Simulation summary

At the GGA-PBEsol level, ordered Ba0.5Ca0.5 [Fd-3m] shows a V/N of 47.8 A^3/atom.
At the r²SCAN+rVV10 level, Rb2SrGeBr6 [P21/c] shows an energy above the hull (EAH) of 44 meV per atom, a crystal binding energy relative to isolated atoms of 3.35 eV atom⁻¹ and a ρ_calc of 3.87 g cm⁻³.
At the r2SCAN meta-GGA level, La2Co3Ni7 [Pmma] shows a computed electronic band gap of 0.00 eV.
According to r2SCAN meta-GGA, Ag2Al2S3Te [C2] (+1.6% uniaxial strain along [001]) has an average electron effective mass of 0.23 mₑ.
At the r2SCAN meta-GGA level, Sm3Co2Ge4 [C2/m] (remark: 4f moments left out) shows a highest magnetic moment on any atom of 1.30 Bohr magnetons, a saturation magnetisation μ_0M_s of 0.00 T, a magnitude of the spin polarization at the Fermi level of 0.00 % and an energy gain of the FM state over the most stable alternative spin configuration of -36 meV per magnetic atom.
According to r²SCAN+rVV10 with HSE06 band edges, a Ba interstitial in BaY2Te4 [Pnma] (under the most favorable growth conditions for the defect) (remark: further charges may be stable) has an energy of formation for net charge +2 with the electron chemical potential at the VBM of 0.77 eV, an energy of formation for net charge +1 with the electron chemical potential at the VBM of 2.07 eV and an energy of formation for net charge 0 with the electron chemical potential at the VBM of 3.45 eV.
At the HSE06 hybrid DFT level, InGa5N6 [Pmc2_1] shows a computed direct gap Eg^dir of 2.61 eV.
According to r2SCAN meta-GGA, Ba5Al5Pb [P-6m2] has a CIE L* of 76, a CIE a* of 3, a CIELAB b* of 1 and a chroma (C*ab) of 3.
At the r²SCAN shifted to the HSE06 gap level, rock-salt CsF [Fm-3m] shows a static refractive index n(0) of 1.52, an electronic contribution to the dielectric constant of 2.30, a n at 589 nm of 1.53, a Vd of 78, an optical absorption edge at 1 μm⁻¹ (direct transitions only) of 7.82 eV and a computed E_onset − Eg of 0.56 eV. Measurements on it find a refractive index of 1.4718 (298 K) and an electronic permittivity of 2.16 (293 K).
At the r2SCAN meta-GGA level, La3Y2Rh2 [C2/m] shows a DOS(EF) of 0.89 per eV per atom.
At the r²SCAN+SOC level, ScZrVNi3 [R3m] shows a m_orb(V) for M ∥ c of -0.025 Bohr magnetons, an orbital magnetic moment of vanadium with spins along the a axis of -0.008 Bohr magnetons and an orbital magnetic moment of nickel with spins along the a axis of 0.008 Bohr magnetons.
According to r2SCAN meta-GGA, K2Te5 [C2/m] has a directionally averaged hole effective mass (harmonic mean) of 0.342 mₑ, a polycrystalline shear modulus in the Voigt-Reuss-Hill approximation of 7.51 GPa, a Young's modulus E in the Hill approximation of 19.62 GPa, an isotropic Poisson ratio (VRH) of 0.306 and a polycrystalline P-wave velocity of 2.450 km/s.
At the r²SCAN+U level, Ru2VO4F2 [Pmn21] (remark: the magnetic order is undecided) shows a highest magnetic moment on any atom of 1.78 Bohr magnetons, a saturation magnetisation μ_0M_s of 0.00 T, a magnitude of the spin polarization at the Fermi level of 0.00 % and an energy gain of the FM state over the most stable alternative spin configuration of -3 meV per magnetic atom.
At the r²SCAN+rVV10 level, NaTi5O4 [P63/mmc] shows a ρ_calc of 4.79 g cm⁻³, a signed distance to the hull of all other phases (positive above) of 111 meV per atom, a crystal binding energy relative to isolated atoms of 5.93 eV atom⁻¹ and a DOS at EF of 0.67 per eV per atom.
At the r2SCAN meta-GGA level, Mg3Au4Al7 [C2/m] shows a total DOS at the Fermi energy calculated with SOC of 0.26 per eV per atom.
According to r2SCAN meta-GGA, Au7Al3 [C2/m] has an avg. NN distance at the Au site (12 neighbors) of 2.955 angstrom.